Tables give the first ionization energy of gold (Au) as 9.23 eV.

The first ionization energy of mercury (Hg) is 10.44 eV.

What is the first ionization energy of thallium (Tl)? It is 6.11 eV.

The first ionization energy of the lead (Pb) atom is 7.42 eV.

The measured first ionization energy of bismuth (Bi) is 7.29 eV.

What is the first ionization energy of polonium (Po)? It is 8.42 eV.

The element astatine (At) has a first ionization energy of 9.32 eV.

The first ionization energy of radon (Rn) is 10.75 eV.

Tables give the first ionization energy of francium (Fr) as 4.07 eV.

The first ionization energy of radium (Ra) is 5.28 eV.